| formula | space group | functional | Debye temperature [K] | lab value |
|---|---|---|---|---|
| LuCoC2 | Amm2 | HSE06+D3 | 514 | Debye temperature 444 K (orthorhombic CeNiC2-type, calorimetric, low temperature specific heat) |
| A15 V3Ir | - | B3LYP | 503 | Debye temperature 460 K (calorimetric, specific heat) |
| L10 PtHg | - | r2SCAN0 | 199 | PtHg (tetragonal, P4/mmm): Debye temperature 206 K (199Hg Mössbauer recoil-free fraction) |